Experimental results

| compound | unit cell volume [Å³], lab-measured |
|---|---|
| C4H4NO5 (P-1, 28 atoms per cell, 293 K, diffraction) | 275 |
| Bi2TeO5 (Aem2, Z = 8, diffraction) | 1060 |
| Li2Sm5Sn7 (P212121, 56 atoms per cell, 200 K, diffraction) | 1430 |
| K2SO4 (Pnma, Z = 4, diffraction) | 434 |
| CaIn2S4 (spinel, Fd-3m, Z = 8) | 1250 |
| C8H8ClN2O3 (P-1, 44 atoms per cell, 213 K, diffraction) | 478 |
| K4Br2O (I4/mmm, Z = 2, structure determination) | 438 |
| GdOs2 (MgZn2 type (C14), P63/mmc, Z = 4) | 216 |
| CuAs2O4 (P42/mbc, 28 atoms per cell, diffraction) | 410 |
| C7H6ClNO4S (P-1, Z = 2, 298 K, diffraction) | 455 |
| Cs3ZnBr5 (I4/mcm, 36 atoms per cell, X-ray diffraction) | 1400 |
| Au2AlHf3 (Ti2Ni type, Fd-3m, Z = 16, alloy almost single phase, X-ray powder diffraction) | 1770 |
| MnH6C2O6 (P21/c, 60 atoms per cell, diffraction) | 606 |
| Ba3Ho2P4S16 (Pbcn, 100 atoms per cell, 293 K, diffraction) | 2460 |
| Zr3Sb (Cr3Si type, Pm-3n, Z = 2) | 179 |
| NdBRh3 (Pm-3m, 5 atoms per cell, polycrystal, powder X-ray diffraction) | 75 |
| TmCu2Si2 (ThCr2Si2 type, I4/mmm, 10 atoms per cell, powder, 300 K, X-ray diffraction) | 154 |